| Element | First electron affinity (eV) |
|---|---|
| rhenium (Re) | 0.060 |
| osmium (Os) | 1.08 |